Calculated properties

[DFT (r2SCAN)] Ti2FePdCu2Al2 in P-4m2: n(Cu 3d) per atom summed over filled states = 9.7, occupied Cu 3d band center relative to the Fermi level = -3.61 eV, n(Al 3p) per atom summed over filled states = 2.7, occupied Al 3p band center relative to the Fermi level = -3.23 eV
[DFT (r2SCAN)] Ruddlesden–Popper Sr3Ir2O7 in I4/mmm: mean-field ordering temperature = 355 K, TCW = 335 K, bandwidth of spin-wave excitations = 650 meV [experimental value: Sr3Ir2O7 (phase not stated): Curie-Weiss temperature = -17 K (single crystal, in the basal plane, Curie-Weiss fit at 7 T)]
[DFT (r2SCAN)] Y6RuAg5 in Cmmm: Re εr at 633 nm wavelength = -2.7, imaginary permittivity ε″ at 633 nm = 10
[DFT (r2SCAN)] Mg7Au2 in P-3m1: bulk modulus K = 57 GPa
[DFT (r2SCAN)] Ca3Ni2Ga2 in Pbcm, Ca 2p XPS peak, reference: calcium, in space group 225: electron binding energy with the Fermi level taken as zero = 345.24 eV, binding energy shift ΔEB = -0.96 eV, initial-state term of the binding energy shift ΔEB = -1.34 eV, final-state contribution to the CLS = 0.37 eV
[r²SCAN + spin-orbit coupling] YAgS2 in P3m1, electron transport: S at carrier concentration 1e+18 cm⁻³ and T = 600 K = -722 μV/K, S at carrier concentration 1e+19 cm⁻³ and T = 600 K = -524 μV/K, S at carrier concentration 1e+20 cm⁻³ and T = 600 K = -328 μV/K, S at carrier concentration 1e+21 cm⁻³ and T = 600 K = -152 μV/K
[hybrid DFT (HSE06)] CuSiO3 in R-3: maximum spin magnetic moment on a single atom = 0.802 μB
[DFT (r2SCAN)] VMoCr2 in F-43m: average volume per atom = 13.6 Å³ per atom
[DFT (r2SCAN)] GaAl14Ge in Amm2: Ga 4s PDOS at EF (states/eV/Ga atom) = 0.10, Ga 4p PDOS at EF (states/eV/Ga atom) = 0.23, Al 3p PDOS at EF (states/eV/Al atom) = 0.24, Ge 4s PDOS at EF (states/eV/Ge atom) = 0.098, Ge 4p PDOS at EF (states/eV/Ge atom) = 0.25
[DFT (r2SCAN)] ScVO4 in C2/m (remark: has imaginary modes): largest imaginary phonon frequency = -201 1/cm, maximum phonon frequency = 1045 1/cm, highest LO phonon frequency at Γ = 1045 1/cm
[PET-OMAD-S (machine-learned potential)] Ag2GaScS4 in I-4: lowest optical-branch frequency at the BZ center (negative for an imaginary mode) = 39.97 1/cm
[r²SCANh] BiMg24Al15N32 in P1: magnetization M = 0.00 μ_B/atom
[DFT (r2SCAN)] ZnSnO3 in R-3c: elastic constant C11 = 361 GPa, elastic constant C12 = 172 GPa, elastic constant C13 = 123 GPa, elastic constant C33 = 233 GPa, elastic constant C44 = 86.9 GPa, elastic constant C14 = -3.9 GPa
[r²SCAN+U] MnRhIrO6 in P-31c: magnitude of the Mn spin magnetic moment with spin-orbit coupling = 3.69 μB, magnitude of the Rh spin magnetic moment with spin-orbit coupling = 0.45 μB, magnitude of the Ir spin magnetic moment with spin-orbit coupling = 0.75 μB, magnitude of the O spin magnetic moment with spin-orbit coupling = 0.22 μB, net spin magnetic moment including spin–orbit interaction = 1.17 μB per formula unit
[PET-OMAD-S (machine-learned potential)] BaBiPS4 in C2/m: lowest optical-branch frequency at the BZ center (negative for an imaginary mode) = -44.28 1/cm
[r²SCAN+rVV10] hexagonal NbAu2(10-10)/tetragonal PtS(112) interface: shortest interatomic distance across the interface = 2.42 Å, interface dipole (ID) = -1.08 eV
[Eliashberg theory (on r²SCAN's linear response, with PBEsol's spin-orbit correction)] Y3Te2S2 in C2/m: r2SCAN electronic specific heat coefficient γ, including any spin-orbit correction = 5.10 mJ/(mol K²), anisotropic Migdal–Eliashberg critical temperature Tc (r²SCAN, SOC-corrected where applicable) = 0.0 K, electron-phonon coupling parameter λel-ph = 0.25, isotropic Eliashberg Tc = 0.0 K, electron–phonon coupling constant times mean square phonon energy (r2SCAN, including any spin–orbit correction) = 92 meV², r2SCAN logarithmically averaged phonon energy ħω_log, with the spin-orbit coupling correction if any = 15.2 meV
[PBEsol+DMFT at 600 K with a fixed double counting, paramagnetic] NbMn2 in P6_3/mmc, double counting: fixed, bands: pbesol, kelvin: 600: PM-state E_gap (DMFT) = 0.0 eV, correlation-induced mass enhancement calculated with DMFT = 1.49, DMFT-calculated electronic heat capacity coefficient per f.u. = 17.2 mJ/(mol K²), maximum single-axis long-lived local moment of the paramagnetic phase from DMFT = 0.62 μB, largest unscreened (instantaneous) local moment along one axis within DMFT = 2.10 μB
[MS1] Zn2Al2N2SO in Pm: computed band gap Eg = 1.33 eV
[DFT (PBEsol)] cubic SrF2 in Fm-3m: elastic stiffness constant C33 = 126 GPa, elastic stiffness constant C44 = 31.6 GPa, elastic stiffness constant C66 = 31.6 GPa [experimental value: C44 = 31.87 GPa (single crystal, 300 K)]
[DFT (r2SCAN)] YRuCuGe2 in I-4m2: density of states at the Fermi energy = 0.50 per eV per atom
[r²SCAN+rVV10] SeICl in P1: cohesive energy = 2.00 eV/atom, density = 3.73 g/cc, heat of formation with spin-orbit effects included = -0.178 eV/atom
[PET-OMAD-S (machine-learned potential)] InGaAlP3 in P3m1, (0001) biaxial strain, ε = +1.5%: E_strain = 4.643 meV/atom, mean biaxial stress (tension positive) = 2.244 GPa
[r²SCAN+rVV10] NaBaSbSe3 in P2_1/c: splitting of the top two valence bands = 0.00 eV